zinc-blende ZnSe (F-43m), under an applied pressure of 2 GPa | GGA-PBEsol | cell length a 5.578 Å | calculated density 5.525 g/cm³ | average nearest-neighbor distance 2.415 Å | d$_{min}$(Zn–first shell) 2.415 Å | longest Zn–neighbour distance in the first coordination sphere 2.415 Å | dilatation ΔV/V -2.784 %; vs lab value: ZnSe (F-43m) at ambient pressure: density 5.26 g/cm³ (theoretical density); ZnSe (cubic, F-43m) at ambient pressure: a = 5.667 Å
half-Heusler RhTiSb (F-43m) | r2SCAN, of the electrons alone, at long wavelengths | refractive index n 4.160 | birefringence 0.000
tetragonal Tl$_{2}$Ag (I4/mcm) | r²SCAN | cell volume per atom 25 A^3/atom
half-Heusler MgLiP (F-43m) | optB88-vdW | theoretical bandgap energy 2.2 eV; vs lab value: band gap 2.3 eV (cubic MgAgAs type (C1b, half-Heusler), powder, 300 K, UV-Vis diffuse reflectance)
rhombohedral Al$_{2}$Ga (R-3m) | r²SCAN | enthalpy of formation 0.0 eV/atom
trigonal MoTaC$_{2}$ (P-3m1) | DFT-LDA (remark: doubtful: it includes the strain energy of another functional's geometry) | enthalpy of formation -0.1 eV/atom
α-HfSrSe$_{3}$ | r2SCAN+D3 | calculated density 6.58 g/cm³ | formation energy with respect to competing phases 3 meV atom⁻¹
Pr2Rh3Ge (R-3m) | r²SCAN (remark: 4f moments left out) | magnetization M 0.0 μ_B/atom
Ca3BeON2 (P4/mmm) | r²SCAN | enthalpy of formation -1.7 eV/atom
tetragonal CuRuMo$_{2}$ (P4mm) | PET-OMAD-S (machine-learned potential) (remark: without LO-TO splitting) | highest Γ-point phonon frequency 223 cm^-1
rhombohedral BiSnSbTe$_{4}$ (R3m) | DFT-LDA | theoretical bandgap energy 0.2 eV
tetragonal GaPtMn$_{6}$ (P4/mmm) | r²SCAN | enthalpy of formation -0.3 eV/atom
cubic VCu$_{3}$Se$_{4}$ (I-43m) | PET-MAD-S 1.6 (machine-learned potential) | enthalpy of formation -0.1 eV/atom
vacancy-ordered double perovskite SnCs$_{2}$Cl$_{6}$, (001) in-plane biaxial strain of +1% | DFT-LDA (remark: doubtful) | m$_{h}$* (harmonic average over directions) 1.776 m₀
orthorhombic VRb$_{3}$Se$_{4}$ (Pnma) | r2SCAN+rVV10 | energy to release solid Se 1.49 eV per Se atom | first-stage gravimetric selenium release capacity 9.5 %
Ti2AlCu (P4mm) | PET-OMat-S (machine-learned potential) | softest optical mode frequency at q = 0 (negative if unstable) 152.1 cm^-1
SiGe alloy (Ge fraction: 14%, dopant: Ga, doping level: 10^19.5/cm³, growth temperature: 800 °C) | HSE (25% exact exchange in Si, 33% in Ge) defect energies with mass action | log10 of the hole concentration in cm⁻³ 19.50 | thermodynamic supersaturation -0.00290 eV
trigonal Be$_{2}$HgCdS$_{4}$ (P3m1), uniaxial [0001] strain of -1.5% | WC | theoretical bandgap energy 1.0 eV
avogadrite (KBF4) (Pnma) | diffusion Monte Carlo on cohesion (with LDA's fixed nodes) | DMC cohesive energy 4.93 eV/atom
monoclinic AlHSe (C2/c) | r2SCAN+rVV10 | cell volume per atom 15 A^3/atom
monoclinic Rb$_{4}$C$_{5}$O$_{10}$ (P2/m), gap: HSE06, wavelength: 589, thickness: 500 | r2SCAN with independent particles and HSE06's gap, at long wavelengths | long-wavelength refractive index (IPA) 1.55 | independent-particle birefringence Δn in the long-wavelength limit 0.249
monoclinic ZnCdCl$_{4}$ (C2/m), 2D form, 1 monolayer | PBE+D3(BJ) | cleavage energy E$_{cl}$ 0.2 J m⁻²
orthorhombic LaSbTe (Pnma) | HSE | theoretical E$_{g}$^dir 0.82 eV
KNa2CuO2 (I4mm) | GGA-PBEsol | electron effective mass m* 0.73 m₀